Compound, Space group, Case, Theory, Remark, Result, expt.
ScHf₅, "Cm, No. 8", -, DFT (r2SCAN), -, position of the reflectivity dip 660 nm; reflectance at the dip 49 %, -
Ca₄Bi₂Te, "I4̄2d, No. 122", negative charge carriers (e⁻), r2SCAN + SOC, "The undoped crystal's own electrons and holes change the coefficient by 10 μV/K or more up to 10¹⁹ per cm³ at 900 K, and the second set's often at heavier doping and lower temperature too. Those values hang on the gap, and on giving electrons and holes the same relaxation time. r2SCAN usually makes a gap too narrow. HSE06 gives these bands a gap of 1.19 eV", thermoelectric power at 600 K and a carrier density of 1e+18 cm⁻³ -770 uV/K; thermoelectric power at 600 K and a carrier density of 1e+19 cm⁻³ -573 uV/K; thermoelectric power at 600 K and a carrier density of 1e+20 cm⁻³ -375 uV/K; thermoelectric power at 600 K and a carrier density of 1e+21 cm⁻³ -184 uV/K, -
CrAs, P63/mmc, -, DFT (r2SCAN), -, nearest-neighbour Cr–As distance 2.56 Å, -
TiAl₃, "I4/mmm, No. 139", Rh at infinite dilution, DFT (r2SCAN), it replaces Ti, enthalpy of solution at saturation 0.75 eV; misfit volume ΔV -4.9 Å³ per solute atom, -
SrSc2O4, Pnma, -, DFT (r2SCAN), -, low-frequency dielectric constant 18.5, -
CsLiSO₄, "F4̄3m, No. 216", -, rMGGAC, -, calculated lowest direct band-gap energy E_dir 6.552 eV, -
MgIn₂S₄, "R3̄m, No. 166", -, r2SCAN+rVV10, -, average Bader charge of Mg 1.70 e; average Bader charge of In 1.32 e; average Bader charge of S -1.08 e, -
GaSb (100) with an YSe (100) overlayer, -, -, r2SCAN+rVV10, -, shortest interatomic distance across the interface 2.83 Å; interface dipole barrier -1.79 eV, -
lakargiite (CaZrO₃), -, under 12 GPa, BLYP, -, calculated band gap Eg 4.25 eV, -
Cu₂InGaTe₄, "I4̄2m, No. 121", -, r2SCAN + SOC, "The undoped crystal's own electrons and holes change the coefficient by 10 μV/K or more up to 10¹⁸ per cm³ at 300 K, up to 10¹⁹ at 600 K and up to 10²⁰ at 900 K, and the second set's often at heavier doping and lower temperature too. Those values, of which some even have their sign reversed, hang on the gap, and on giving electrons and holes the same relaxation time. r2SCAN usually makes a gap too narrow. HSE06 gives these bands a gap of 0.62 eV", thermoelectric power of the undoped crystal at 300 K -138 uV/K; thermoelectric power of the undoped crystal at 600 K -102 uV/K; thermoelectric power of the undoped crystal at 900 K -88 uV/K, -
HfNb4Mo5, P4/mmm, -, DFT (r2SCAN), -, "Hf 5d orbital occupancy per atom 3.0; hafnium 5d band centre (filled states only, Fermi level at zero) -1.72 eV; Nb 4d orbital occupancy per atom 4.2; niobium 4d band centre (filled states only, Fermi level at zero) -2.06 eV; Mo 4d orbital occupancy per atom 5.3; molybdenum 4d band centre (filled states only, Fermi level at zero) -1.88 eV", -
interfacial Zn occupying the Ga site in the HfN(111)/GaN(0001) junction, -, areal density 2.85 × 10¹⁴ cm⁻², hybrid DFT (HSE06), another sort of site lies lower; the cell has a built-in field; a lone dopant may differ; an idealized interface; the same calculation in r2SCAN failed its lab check on Si and Ge, electron injection barrier at the contact 1.93 eV; barrier height for hole injection from the contact 1.27 eV, -
KNpVCl₆, "P3̄1c, No. 163", -, r2SCAN+U, -, K 3p orbital occupancy per atom 6.0; barycentre of the filled part of the K 3p band referenced to the valence band edge Ev -13.29 eV; Np 6d orbital occupancy per atom 1.6; Np 5f orbital occupancy per atom 4.2; barycentre of the filled part of the Np 5f band referenced to the valence band edge Ev -0.41 eV; V 3d orbital occupancy per atom 3.6, -
Sc4GeAs2Se, P2/m, -, DFT (r2SCAN), -, DOS at the Fermi level 0.15 per eV per atom, -
BAlNAs, "R3m, No. 160", -, DFT (r2SCAN), -, DOS within ~0.2 eV of EF 0.157 states/eV per atom, -
Zr₆PtO, "P1̄, No. 2", -, DFT (r2SCAN), -, elastic tensor component C44 55.9 GPa; elastic tensor component C55 37.3 GPa; elastic tensor component C66 39.7 GPa; elastic tensor component C14 7.5 GPa; elastic tensor component C15 10.2 GPa; elastic tensor component C16 6.5 GPa, -
Cs₄Mg₃H₁₀, "Cmce, No. 64", "Mg self-interstitial, equilibrated with the crystal's decomposition phases", r2SCAN with HSE06 band edges, further charges may be stable, formation energy for EF in the middle of the band gap 1.46 eV, -
Ti₁₅Si₉C, "P6₃mc, No. 186", -, DFT (PBEsol), -, phonon energy at 50% accumulation of the 77 K electrical resistivity 17 meV, -
Ni₂NbAl, "P6₃/mmc, No. 194", -, DFT (r2SCAN), -, worst-axis ρ0λ 30.8 ×10⁻¹⁶ Ω m²; transport spin polarisation 20 %, -
ordered In₀.₂Ga₀.₈N, "Cm, No. 8", under 6 GPa, SCAN0, -, calculated band gap Eg 3.27 eV, "In0.2Ga0.8N (alloy, P63mc): band gap 2.58 eV (film, 51 nm, band-edge photoluminescence peak)"
Na₃AgSn₂(OH)₂F₁₀, "P1, No. 1", -, DFT (r2SCAN), -, density ρ 4.02 g/cc; energy relative to competing phases 20 meV per atom; cohesive energy Ec 3.97 eV/atom, -
HfSnPtSe₆, "R3, No. 146", "nanosheet, 3-layer slab", SOGGA, -, electron band mass 1.17 mₑ, -
Zn₂GeSi₂O₈, "C2/m, No. 12", -, hybrid DFT (HSE06), -, calculated widest band gap in the vicinity of the Fermi level 4.776 eV; calculated energy separation between the highest filled and lowest empty states 4.776 eV, -
Y₂O₂(CN₂), "P3̄m1, No. 164", "(011̄1) surface plane, terminated by O over N, from the bulk band edges", hybrid DFT (HSE06), -, VBM depth below vacuum 6.42 eV, -